DFT results

Calculations on Fe3F8·2H2O (space group P-1) with r2SCAN+U shifted to the HSE06 gap yield a refractive index at long wavelengths of 1.61, an electronic permittivity of 2.58, a refractive index at 589 nm of 1.55, a birefringence at long wavelengths of 0.140, a birefringence at 589 nm of 0.137 and an onset of direct absorption at 1 per μm of 1.34 eV.

Calculations on Ba2CrO5 (space group I4mm) with r2SCAN shifted to the HSE06 gap yield a refractive index at long wavelengths of 2.10, an electronic permittivity of 4.42, a refractive index at 589 nm of 2.22, a birefringence at long wavelengths of 0.140, a birefringence at 589 nm of 0.213 and an onset of direct absorption at 1 per μm of 2.76 eV.

Calculations on β-chromium oxyhydroxide (space group Pmn2<sub>1</sub>, #31) with r2SCAN+U shifted to the HSE06 gap yield a refractive index at long wavelengths of 2.08, an electronic permittivity of 4.32, a refractive index at 589 nm of 2.13, a birefringence at long wavelengths of 0.015, a birefringence at 589 nm of 0.018 and a Abbe number of 31. In experiments on CrO(OH) (R-3m), the refractive index is 2.155 (at 589 nm, middle principal value).

Calculations on Ge<sub>2</sub>B<sub>2</sub>O<sub>5</sub> (space group P1, #1) with r2SCAN shifted to the HSE06 gap yield a refractive index at long wavelengths of 1.90, an electronic permittivity of 3.63, a refractive index at 589 nm of 1.95, a birefringence at long wavelengths of 0.025, a birefringence at 589 nm of 0.028 and a Abbe number of 28.

Calculations on CsSrH<sub>2</sub>F (space group P4/mmm, #123) with r2SCAN shifted to the HSE06 gap yield a refractive index at long wavelengths of 1.64, an electronic permittivity of 2.69, a refractive index at 589 nm of 1.68, a birefringence at long wavelengths of 0.003, a birefringence at 589 nm of 0.005 and a Abbe number of 25.

With r2SCAN+rVV10 shifted to the HSE06 gap, we obtain for C11H15LaO10 (space group P-1) a refractive index at long wavelengths of 1.68, an electronic permittivity of 2.83, a refractive index at 589 nm of 1.72, a birefringence at long wavelengths of 0.180, a birefringence at 589 nm of 0.204 and a Abbe number of 28.

With r2SCAN shifted to the HSE06 gap, we obtain for Rb<sub>2</sub>K<sub>3</sub>TcO<sub>6</sub> (space group C2/m, #12) a refractive index at long wavelengths of 2.06, an electronic permittivity of 4.24, a refractive index at 589 nm of 2.22, a birefringence at long wavelengths of 0.037, a birefringence at 589 nm of 0.052 and a Abbe number of 7.4.

With r2SCAN shifted to the HSE06 gap, we obtain for Li<sub>4</sub>NdHo<sub>3</sub>Se<sub>8</sub> (space group R-3m, #166) a refractive index at long wavelengths of 2.48, an electronic permittivity of 6.16, a refractive index at 589 nm of 2.66, a birefringence at long wavelengths of 0.112, a birefringence at 589 nm of 0.154 and an onset of direct absorption at 1 per μm of 3.34 eV.

Calculations on Ag<sub>2</sub>Ga<sub>2</sub>GeO<sub>6</sub> (space group C2/m, #12) with r2SCAN shifted to the HSE06 gap yield a refractive index at long wavelengths of 1.98, an electronic permittivity of 3.90, a refractive index at 589 nm of 2.02, a birefringence at long wavelengths of 0.026, a birefringence at 589 nm of 0.027 and an onset of direct absorption at 1 per μm of 4.26 eV.

With r2SCAN+rVV10 shifted to the HSE06 gap, we obtain for C<sub>3</sub>H<sub>13</sub>Cl<sub>2</sub>N<sub>3</sub>OPt (space group P-1, #2) a refractive index at long wavelengths of 1.74, an electronic permittivity of 3.02, a refractive index at 589 nm of 1.77, a birefringence at long wavelengths of 0.112, a birefringence at 589 nm of 0.115 and a Abbe number of 36.

Calculations on NaV<sub>2</sub>O<sub>5</sub> (space group Pmmn, #59) with r2SCAN+U shifted to the HSE06 gap yield a refractive index at long wavelengths of 2.47, an electronic permittivity of 6.12, a birefringence at long wavelengths of 0.996, a birefringence at 589 nm of 2.258 and an onset of direct absorption at 1 per μm of 1.55 eV. Experiment gives it an electronic permittivity of 3.9 (single crystal, along c, 300 K, oscillator fit to infrared reflectivity).

Calculations on Sr<sub>4</sub>As<sub>2</sub>O (space group I4/mmm, #139) with r2SCAN+rVV10 shifted to the HSE06 gap yield a refractive index at long wavelengths of 2.58, an electronic permittivity of 6.66, a refractive index at 589 nm of 3.01, a birefringence at long wavelengths of 0.088, a birefringence at 589 nm of 0.263 and an onset of direct absorption at 1 per μm of 1.92 eV.

With r2SCAN+rVV10 shifted to the HSE06 gap, we obtain for K<sub>4</sub>La<sub>3</sub>CeTe<sub>8</sub> (space group R-3m, #166) a refractive index at long wavelengths of 2.30, an electronic permittivity of 5.31, a refractive index at 589 nm of 2.46, a birefringence at long wavelengths of 0.133, a birefringence at 589 nm of 0.182 and an onset of direct absorption at 1 per μm of 3.26 eV.

Calculations on Na<sub>4</sub>CoRh<sub>3</sub>O<sub>8</sub> (space group R-3m, #166) with r2SCAN+U shifted to the HSE06 gap yield a refractive index at long wavelengths of 2.27, an electronic permittivity of 5.14, a refractive index at 589 nm of 2.38, a birefringence at long wavelengths of 0.322, a birefringence at 589 nm of 0.383 and a Abbe number of 14.

With r2SCAN+rVV10 shifted to the HSE06 gap, we obtain for ordered Mg<sub>0.5</sub>Hg<sub>0.5</sub>Se<sub>0.5</sub>S<sub>0.5</sub> (space group R3m, #160) a refractive index at long wavelengths of 2.51, an electronic permittivity of 6.31, a refractive index at 589 nm of 2.68, a birefringence at long wavelengths of 0.083, a birefringence at 589 nm of 0.069 and an onset of direct absorption at 1 per μm of 1.26 eV.

With r2SCAN shifted to the HSE06 gap, we obtain for RaLaMgRuO6 (space group I-4) a refractive index at long wavelengths of 2.31, an electronic permittivity of 5.35, a refractive index at 589 nm of 2.47, a birefringence at long wavelengths of 0.020, a birefringence at 589 nm of 0.042 and an onset of direct absorption at 1 per μm of 2.71 eV.

Calculations on Eu2Mg3H10 (space group C2/m) with r2SCAN shifted to the HSE06 gap yield a refractive index at long wavelengths of 2.11, an electronic permittivity of 4.43, a refractive index at 589 nm of 2.30, a birefringence at long wavelengths of 0.023, a birefringence at 589 nm of 0.036 and an onset of direct absorption at 1 per μm of 2.36 eV.

Calculations on Ba<sub>3</sub>Sr<sub>2</sub>CaTe<sub>6</sub> (space group C2/m, #12) with r2SCAN+rVV10 shifted to the HSE06 gap yield a refractive index at long wavelengths of 2.36, an electronic permittivity of 5.55, a refractive index at 589 nm of 2.55, a birefringence at long wavelengths of 0.009, a birefringence at 589 nm of 0.016 and an onset of direct absorption at 1 per μm of 2.88 eV.

Calculations on AgCuFe2O4 (space group P-6m2) with r2SCAN+U shifted to the HSE06 gap yield a refractive index at long wavelengths of 2.53, an electronic permittivity of 6.40, a refractive index at 589 nm of 3.12, a birefringence at long wavelengths of 0.098, a birefringence at 589 nm of 0.244 and an onset of direct absorption at 1 per μm of 2.01 eV.

With r2SCAN shifted to the HSE06 gap, we obtain for Li<sub>2</sub>EuGeS<sub>4</sub> (space group I-42m, #121) a refractive index at long wavelengths of 2.18, an electronic permittivity of 4.74, a refractive index at 589 nm of 2.32, a birefringence at long wavelengths of 0.030, a birefringence at 589 nm of 0.045 and an onset of direct absorption at 1 per μm of 2.23 eV.

With r2SCAN+U+rVV10 shifted to the HSE06 gap, we obtain for Na<sub>2</sub>Fe<sub>2</sub>Cl<sub>7</sub> (space group P2<sub>1</sub>, #4) a refractive index at long wavelengths of 1.72, an electronic permittivity of 2.96, a refractive index at 589 nm of 1.78, a birefringence at long wavelengths of 0.030, a birefringence at 589 nm of 0.043 and an onset of direct absorption at 1 per μm of 2.96 eV.

Calculations on Pb2CeMnO6 (space group C2/m) with r2SCAN+U shifted to the HSE06 gap yield a refractive index at long wavelengths of 2.58, an electronic permittivity of 6.65, a refractive index at 589 nm of 2.75, a birefringence at long wavelengths of 0.114, a birefringence at 589 nm of 0.145 and an onset of direct absorption at 1 per μm of 2.79 eV.

Calculations on LiAg<sub>4</sub>Cl<sub>5</sub> (space group P3m1, #156) with r2SCAN+rVV10 shifted to the HSE06 gap yield a refractive index at long wavelengths of 1.84, an electronic permittivity of 3.38, a refractive index at 589 nm of 1.89, a birefringence at long wavelengths of 0.088, a birefringence at 589 nm of 0.109 and an onset of direct absorption at 1 per μm of 2.75 eV.

With r2SCAN shifted to the HSE06 gap, we obtain for CsNpO<sub>4</sub> (space group P4/mmm, #123) a refractive index at long wavelengths of 2.12, an electronic permittivity of 4.50, a refractive index at 589 nm of 2.27, a birefringence at long wavelengths of 0.176, a birefringence at 589 nm of 0.316 and an onset of direct absorption at 1 per μm of 3.13 eV.

With r2SCAN+rVV10 shifted to the HSE06 gap, we obtain for rhombohedral Bi3CeTl4S8 (space group R-3m) a refractive index at long wavelengths of 3.18, an electronic permittivity of 10.1, a refractive index at 589 nm of 3.46, a birefringence at long wavelengths of 0.009, a birefringence at 589 nm of 0.110 and an onset of direct absorption at 1 per μm of 1.15 eV.

With r2SCAN shifted to the HSE06 gap, we obtain for RbNa<sub>2</sub>GeF<sub>8</sub> (space group P2/m, #10) a refractive index at long wavelengths of 1.39, an electronic permittivity of 1.93, a refractive index at 589 nm of 1.40, a birefringence at long wavelengths of 0.128, a birefringence at 589 nm of 0.150 and a Abbe number of 41.

Calculations on C<sub>17</sub>H<sub>16</sub>O<sub>3</sub>S (space group P-1, #2) with r2SCAN+rVV10 shifted to the HSE06 gap yield a refractive index at long wavelengths of 1.81, an electronic permittivity of 3.26, a refractive index at 589 nm of 1.86, a birefringence at long wavelengths of 0.255, a birefringence at 589 nm of 0.293 and a Abbe number of 20.

With r2SCAN shifted to the HSE06 gap, we obtain for Li2MgZnF6 (space group R3) a refractive index at long wavelengths of 1.41, an electronic permittivity of 2.00, a refractive index at 589 nm of 1.42, a birefringence at long wavelengths of 0.003, a birefringence at 589 nm of 0.003 and a Abbe number of 120.

Calculations on Ba3InCmS6 (space group R-3c) with r2SCAN+rVV10 shifted to the HSE06 gap yield a refractive index at long wavelengths of 2.35, an electronic permittivity of 5.52, a refractive index at 589 nm of 2.47, a birefringence at long wavelengths of 0.085, a birefringence at 589 nm of 0.108 and a Abbe number of 15.

Calculations on KBiHgS3 (space group P21/m) with r2SCAN shifted to the HSE06 gap + SOC yield a refractive index at long wavelengths of 2.62, an electronic permittivity of 6.86, a refractive index at 589 nm of 3.04, a birefringence at long wavelengths of 0.332, a birefringence at 589 nm of 0.603 and an onset of direct absorption at 1 per μm of 1.97 eV.

With r2SCAN+rVV10 shifted to the HSE06 gap, we obtain for HgNpSnCl<sub>6</sub> (space group P312, #149) a refractive index at long wavelengths of 1.96, an electronic permittivity of 3.84, a refractive index at 589 nm of 1.85, a birefringence at long wavelengths of 0.055, a birefringence at 589 nm of 0.186 and an onset of direct absorption at 1 per μm of 1.58 eV.

With r2SCAN+rVV10 shifted to the HSE06 gap, we obtain for C<sub>12</sub>H<sub>14</sub>BiBr<sub>5</sub>N<sub>2</sub> (space group P2<sub>1</sub>, #4) a refractive index at long wavelengths of 1.99, an electronic permittivity of 3.96, a refractive index at 589 nm of 2.16, a birefringence at long wavelengths of 0.210, a birefringence at 589 nm of 0.328 and an onset of direct absorption at 1 per μm of 2.52 eV.